Simulation summary

Compound; Space group; Functional; Shear modulus of a randomly oriented polycrystal [GPa]; E_iso [GPa]; Poisson coefficient ν in the isotropic approximation; C11 [GPa]; C12 [GPa]; C13 [GPa]; measured
chalcopyrite copper gallium selenide; -; OFR2; 31.1; 81.6; 0.311; 98.1; 58.7; 59.2; -
EuPO4; P21/c; revPBE+D3; 51.8; 132; 0.277; 211; 51.6; 58.9; shear modulus = 63 GPa (monazite), Young's modulus = 162 GPa (polycrystal)
Cr2GeC MAX phase; P63/mmc; rev-vdW-DF2; 89.8; 233; 0.300; 293; 136; 138; shear modulus = 80 GPa (ultrasound), Young's modulus = 245 GPa, Poisson's ratio = 0.29 (211 MAX phase)
cubic barium fluoride; -; r²SCAN+D4; 25.8; 67.9; 0.318; 95.1; 45.6; 45.6; shear modulus = 25.1 GPa (fluorite), Young's modulus = 65.3 GPa (single crystal, in the (111) plane, from single-crystal elastic compliances), Poisson's ratio = 0.31 (fluorite), C11 = 90.7 GPa (frankdicksonite, single crystal, 298 K), C12 = 41 GPa (293 K)
nickel; -; revPBE+D3; 114; 292; 0.283; 316; 179; 179; shear modulus = 80 GPa, Young's modulus = 200 GPa (fcc, 298 K), Poisson's ratio = 0.31 (polycrystal, 295 K), C11 = 246.5 GPa (single crystal, 293 K, adiabatic), C12 = 147.3 GPa (single crystal, 293 K, adiabatic)